Calculated properties

Task: estimate the DFT-r2SCAN result for TiMnAs2 [P-3m1, #164].
Answer: volume 17 Å³ per atom

Q: What does PET-OMAD-S (machine-learned potential) give for θ-Al2Cu [I4/mcm, #140] (at p = 1.5 GPa)?
A: The shear modulus (Hill average) is 37.23 GPa, the Young's modulus (Hill average) is 100.2 GPa, the elastic constant C11 is 159.8 GPa, the elastic constant C12 is 83.97 GPa, the elastic constant C13 is 81.56 GPa and the elastic constant C33 is 165.6 GPa.
In experiments on Al2Cu (I4/mcm) at ambient pressure, the shear modulus is 41.4 GPa (4.2 K, ultrasonic pulse-echo). In experiments on Al2Cu (theta phase, I4/mcm) at ambient pressure, the Young's modulus is 109.9 GPa (4.2 K, pulse-echo-overlap ultrasound).

Q: What does WC give for Au2CuIn [P3m1]?
A: The mean Fermi velocity is 9.687 10⁵ m/s.

Task: estimate the DFT-r2SCAN result for a ThRhGe(210) slab [Pnma, #62].
Answer: work function 3.3 eV

Task: estimate the DFT-PBEsol result for antifluorite magnesium plumbide.
Answer: bulk modulus 39 GPa
Experimentally, it has a bulk modulus of 38.6 GPa (Voigt average from measured stiffnesses).

Q: What does r2SCAN+U give for NaLaFeO4 [P4/nmm]?
A: The density is 5.19 g/cm³, the energy above competing phases is 87 meV/atom and the states at Fermi level is 0.25 per eV per atom.

Q: What does DFT (LDA) give for Ca3NSb [Pm-3m, #221] ([001] axis strained uniaxially by +0.8%)?
A: The energy relative to the unstrained cell is 0.536 meV/atom and the uniaxial stress, positive in tension is 1.090 GPa.

Task: estimate the DFT-HSE06 result for Li2Tl2HfSe4 [P42/nnm].
Answer: calculated least direct gap 2.94 eV

Task: estimate the DFT-PBE result for ZrAgCuAl [P4mm].
Answer: formation energy -0.2 eV per atom

Q: What does DFT-r2SCAN give for rock-salt sodium fluoride [Fm-3m, #225]?
A: The Fröhlich coupling α of the electrons is 4.11, the binding of the electrons' large polaron is 227.4 meV, the Fröhlich coupling α of the holes is 11.88, the mean energy of the longitudinal polar phonons is 52 meV, the electronic permittivity behind the polarons is 1.82 and the static permittivity behind the polarons is 4.7.

Q: What does r2SCAN+rVV10 give for SbAs3TeS5 [P2_1, #4]?
A: The net magnetic moment is 0.0 μB per atom.

Q: What does DFT-r2SCAN give for BaPdP2 [Cmcm, #63]?
A: The formation energy is -1.0 eV per atom.

Task: estimate the DFT-r2SCAN result for UFe2Si2 [I4/mmm, #139].
Answer: volume 16 Å³ per atom

Task: estimate the DFT-r2SCAN result for CaNi2Si2 [I4/mmm, #139].
Answer: width of the hyperbolic range of photon energy 0.00 eV, lightness L* 72, least plasma energy over polarisations 5.46 eV, plasmonic quality −ε1/ε2 at 532 nm 0.14, reflectance at 532 nm 41 % and transmittance of daylight through a film 10 nm thick 45 %

Task: estimate the DFT-r2SCAN result for Ba7(CN2)3F8 [C2/m, #12].
Answer: formation energy -2.5 eV per atom

Task: estimate the DFT-r2SCAN result for Ga2HfTe4 [R-3m].
Answer: density 6.13 g/cm³ and energy above competing phases 7 meV/atom